DFT results

With PBE0, we obtain for Ruddlesden–Popper Sr3Ti2O7 (I4/mmm) an a-axis lattice constant of 3.892 angstrom and a lattice constant c of 20.285 angstrom. Experiment gives it a = 3.899, c = 20.315 Å (295 K, powder XRD).